Calculated properties

- V(CO3)2 (P2_1/c, monoclinic): r²SCAN+U average self-force constant of V 398 N/m, average self-force constant of C 846 N/m, average self-force constant of O 409 N/m
- NbNiP2 (Pnma): r²SCAN atomic volume 13.7 Å³/atom; vs experiment: volume 13.78 Å³/atom (diffraction)
- Rh3PdZn4 (I4/mmm, tetragonal): r²SCAN D(EF) 0.36 per eV per atom
- FePS (P2_1/c, monoclinic): HSE06 calculated minimum direct band gap 1.758 eV
- BN (F-43m), Si on B's site next to a vacancy of B: HSE06 (remark: shallow levels aren't counted) max. stable charge state 1 e, lowest charge at which the defect is stable -2 e
- CdInBiSe (R3m, rhombohedral): PET-OMat-S (machine-learned potential) VRH shear modulus G 14.67 GPa, E_Hill 38.46 GPa, second-order elastic constant C11 56.79 GPa, second-order elastic constant C12 23.68 GPa, second-order elastic constant C13 20.60 GPa, second-order elastic constant C33 61.96 GPa
- Li2BaSb2 (I4/mmm): r²SCAN+rVV10 ΔHf -0.95 eV per atom
- EuMn7O12 (Im-3, cubic): r²SCAN+U absorption cross section per unit volume of a small sphere in water from 400 to 700 nm 12 μm²/μm³, absorption cross section per unit volume of a small sphere in water from 700 to 1350 nm 21 μm²/μm³
- wurtzite BP (P6_3mc, hexagonal), biaxial ε∥ = -2%, (0001) plane: PBEsol atomic volume 11.1 Å³/atom; vs experiment: unstrained BP (F-43m): volume 11.77 Å³/atom (diffraction)
- HfNb4Mo5 (P4/mmm): r²SCAN imaginary part of the interband dielectric function at 3 eV 21, imaginary part of the interband dielectric function at 5 eV 19
- Ag2CuAlO4 (P2/m, monoclinic): r²SCAN energy above the convex hull 0.0 meV per atom, cohesive energy (E_coh) 4.42 eV per atom, mass density 6.78 g/cm^3
- V5O12 (P1), neutral O vacancy (site 8 of 12), 34-atom cell, O-rich: r²SCAN formation energy E_f 2.85 eV
- LaAsO3 (P2_1/c, monoclinic), for T = 600 K: r²SCAN lattice thermal conductivity along the a axis 1.4 W/m-K, κph ∥ b 2.1 W/m-K, c-axis phonon thermal conductivity kph 2.3 W/m-K
- monoclinic HfO2: PBE ΔHf -3.46 eV per atom; vs experiment: formation enthalpy -3.9547 eV/atom (monoclinic, 298 K)
- Y2NiRhO6 (P2_1/c, monoclinic): r²SCAN+U mass density 6.43 g/cm^3
- NaTl2F7 (R-3m): r²SCAN thallium 6s occupation number per atom 0.6, VBM-referenced center of mass of the occupied Tl 6s partial DOS -4.52 eV, thallium 6p occupation number per atom 0.5, VBM-referenced center of mass of the occupied Tl 6p partial DOS -2.46 eV, fluorine 2p occupation number per atom 5.6, VBM-referenced center of mass of the occupied F 2p partial DOS -1.33 eV
- Mg2HfTiN4 (P2/m): r²SCAN shifted to the HSE06 gap calculated absorption onset energy minus bandgap 0.92 eV, photon energy hν at the 10 per micron onset of direct absorption 2.98 eV, absorption coefficient at 589 nm from direct transitions 0.55 per μm, ideal solar cell efficiency for a 0.5 μm thick absorber with direct absorption only 13.9 %
- BiGaO3 (Pcca, orthorhombic), for T = 300 K: r²SCAN lattice thermal conductivity along the a axis 4.0 W/m-K, κph ∥ b 3.1 W/m-K, c-axis phonon thermal conductivity kph 1.9 W/m-K
- CsLi2ICl2 (P2_1/m, monoclinic): r²SCAN+rVV10 energy above the convex hull 79 meV per atom, cohesive energy (E_coh) 3.29 eV per atom, mass density 3.18 g/cm^3, heat of formation with spin-orbit effects included -1.934 eV per atom
- TiMnNi2Pt2Al2 (P-4m2): r²SCAN+SOC magnetocrystalline anisotropy K -3.06 MJ/m³, magnetocrystalline anisotropy (MCA) -2.1 meV per magnetic atom, magnetic polarization J (spin only) 0.56 T
- UPt (Cmcm, orthorhombic): r²SCAN largest spin magnetic moment in an atom-centered sphere 2.29 Bohr magnetons
- amorphous Te-Si-Se (28 at.% Si and 7 at.% Se, balance Te): r²SCAN with HSE06's shift (remark: a learned potential made the glass) refractive index at 1550 nm 2.937
- HfSnGe2O8 (I-4): PBEsol lowest Γ-point phonon frequency excluding acoustic modes (imaginary reported as negative) 123.2 cm^-1, mean clamped-ion dielectric constant 4.925, lattice thermal conductivity (κxx + κyy + κzz)/3 at room temperature 6.261 W/m-K, κ_lat ⊥ c at room temperature 7.274 W/m-K, lattice thermal conductivity parallel to c (300 K) 4.235 W/m-K, κl,avg (300 K, no isotope scattering) 6.321 W/m-K
- Fe5GaAl4 (P4/mmm, tetragonal): r²SCAN net magnetization 0.00 μ_B/atom
- LaPd6Pt6 (Immm, orthorhombic): r²SCAN plasma energy ħω_p 3.59 eV, rms band velocity at the Fermi level 2.63 ×10⁵ m/s, product of electrical resistivity ρ and carrier mean free path λ 11.4 ×10⁻¹⁶ Ω m², lowest plasma frequency ωp 3.26 eV, ħω_p (max) 4.08 eV, resistivity scaling figure of merit ρλ for the best axis 9.75 ×10⁻¹⁶ Ω m²
- CeZnPN (R-3m, rhombohedral): r²SCAN+SOC VB spin splitting 0.00 meV, α (VB spin splitting) 0.00 eV Å, spin splitting of the conduction band 0.00 meV, CB spin-splitting coefficient α 0.00 eV Å
- MgSnAsP (I212121), As on P's site, in the growth that favours it most: r²SCAN+rVV10 with HSE06 band edges defect formation energy of the +2 charge state for EF at the valence band edge 0.81 eV, defect formation energy of the 0 charge state for EF at the valence band edge -0.05 eV
- PtAgCu3 (R3m): MACE-MPA-0 (machine-learned potential) atomic volume 14.1 Å³/atom
- TaS2(0001) (P6_3/mmc)/Pt(111) (Fm-3m), lattice match 2: r²SCAN+rVV10 work per unit area to separate the interface into two free surfaces 1.62 J/m2, shortest interatomic distance across the interface 2.35 Å, ΔΦ (TaS2 relative to Pt) 0.182 eV
- Ga2Te3 (Imm2, orthorhombic), for T = 300 K: r²SCAN+rVV10 median vg of heat-carrying phonons along the direction of lowest κ 1.0 km/s, median τph (heat carriers, lowest-κ direction) 25 ps
- NdN (Fm-3m), (110) surface, 5.3 Å film: PBEsol E_vac − EF 2.03 eV
- Cs2SrMnBr6 (P-3m1, trigonal): r²SCAN+U+rVV10 in-plane electron effective mass m*ab 8.6 m₀, me* along c 5.1 m₀